DFT results

According to DFT (r2SCAN), tetragonal CrPd₃Pt₄ in I4/mmm, #139 has a μ_0M_s of 0.38 T and a spin polarisation P(E_F) of 24 %.
According to r²SCAN+U+rVV10, tetragonal LiAgMnI₄ in I4̄, #82 has a μ_0M_s of 0.23 T.
At the DFT (r2SCAN) level, monoclinic MnAu₆Ga₂ in C2/c, #15 shows a μ_0M_s of 0.33 T and a spin polarisation P(E_F) of -8 %.
According to DFT (r2SCAN), LiMgPdSn-type MnFeCoSi has a μ_0M_s of 1.08 T and a spin polarisation P(E_F) of 98 %. In the lab, it shows a saturation moment per atom of 1.012 μB (5 K, SQUID magnetometry).
At the DFT (r2SCAN) level, orthorhombic FeCo₂Ni in Cmme, #67 shows a μ_0M_s of 1.91 T and a spin polarisation P(E_F) of -52 %.
At the DFT (r2SCAN) level, TaMn2Ni9 in P4/mmm shows a μ_0M_s of 0.95 T and a spin polarisation P(E_F) of -25 %.
According to DFT (r2SCAN), Ti3NiZn2 in P4/mmm has a μ_0M_s of 0.19 T and a spin polarisation P(E_F) of -6 %.
According to DFT (r2SCAN), monoclinic Bi₃(O₂)(PO₄)₃ in C2, #5 has a μ_0M_s of 0.083 T.
At the DFT (r2SCAN) level, tetragonal Co₂Pd₉Cu in P4/mmm, #123 shows a μ_0M_s of 0.48 T and a spin polarisation P(E_F) of -45 %.
According to r²SCAN+rVV10, orthorhombic AgI₂Cl₄ in Imm2, #44 has a μ_0M_s of 0.007 T and a spin polarisation P(E_F) of -46 %.
At the DFT (r2SCAN) level, Ti3Mo3Ga2 in R32 shows a μ_0M_s of 0.048 T and a spin polarisation P(E_F) of 14 %.
At the DFT (r2SCAN) level, monoclinic Fe₅Ge₃ in C2/c, #15 shows a μ_0M_s of 1.37 T and a spin polarisation P(E_F) of -37 %. In experiments on Fe5Ge3 (B8_2, P63/mmc), the saturation moment per atom is 1 μB (0 K).
At the DFT (r2SCAN) level, Fe2Pt3Cu in P4/mmm shows a μ_0M_s of 1.04 T and a spin polarisation P(E_F) of -50 %.
According to r²SCAN+rVV10, monoclinic Tl₃La₂CeSe₆ in C2/m, #12 has a μ_0M_s of 0.031 T.
At the DFT (r2SCAN) level, monoclinic TiVMn₂As₄ in P2/m, #10 shows a μ_0M_s of 0.81 T and a spin polarisation P(E_F) of 21 %.
At the r²SCAN+U level, monoclinic CuZn(SeO₃)₂ in P2₁/c, #14 shows a μ_0M_s of 0.10 T.
At the r²SCAN+U level, orthorhombic Sr₄Ti₄O₁₁ in Amm2, #38 shows a μ_0M_s of 0.096 T and a spin polarisation P(E_F) of 97 %.
According to r²SCAN+U, tetragonal K₃UF₇ in I4₁/a, #88 has a μ_0M_s of 0.12 T.
At the DFT (r2SCAN) level, Ce3Si6N11 in P4bm shows a μ_0M_s of 0.14 T.
According to DFT (r2SCAN), trigonal Cs₃K₂YF₉ in P3̄m1, #164 has a μ_0M_s of 0.035 T and a spin polarisation P(E_F) of -100 %.
At the r²SCAN+U level, monoclinic Rb₂Ca₂NpO₆ in C2/m, #12 shows a μ_0M_s of 0.058 T.
At the DFT (r2SCAN) level, orthorhombic Y₃Zn₃Si in Imm2, #44 shows a μ_0M_s of 0.064 T and a spin polarisation P(E_F) of 7 %.
At the r²SCAN+U level, CaVF4 in C2/c shows a μ_0M_s of 0.46 T.
According to r²SCAN+U, Ba2YMnO6 in Fm-3m has a μ_0M_s of 0.33 T and a spin polarisation P(E_F) of -100 %.